Computed values

At the HSE06 level, tetragonal Rh₂CrSn (space group I4/mmm) shows a computed band gap E_g of 0.00 eV. When Ag2CdSiS4 (Pmn21) is measured, the band gap is 2.56 eV (powder, diffuse reflectance). At the HSE06 level, Ag2CdSiS4 (space group I-42m) shows a computed band gap E_g of 2.10 eV.